Laboratory data

As measured, Cd2GeAs4 (Pnma, 28 atoms per cell, diffraction) is found to have a unit cell volume of 675 Å³.
As measured, Mn2Fe3Si3O12 (Ia-3d, Z = 8, diffraction) is found to have a unit cell volume of 1610 Å³.
As measured, Cs2TeI6 (cubic, Fm-3m, 36 atoms per cell) is found to have a unit cell volume of 1610 Å³.
As measured, UBC (Cmcm, Z = 4, X-ray diffraction) is found to have a unit cell volume of 144 Å³.
MgTe (wurtzite, P63mc, Z = 2) was studied experimentally, and its unit cell volume equals 131 Å³.
As measured, LiIn (NaTl type, Fd-3m, 16 atoms per cell, 300 K, neutron diffraction) is found to have a unit cell volume of 315 Å³.
As measured, K2PtCl4 (K2PtCl4 type, P4/mmm, Z = 1) is found to have a unit cell volume of 202 Å³.
PuIn3 (Cu3Au type, Pm-3m, 4 atoms per cell) was studied experimentally, and its unit cell volume equals 98 Å³.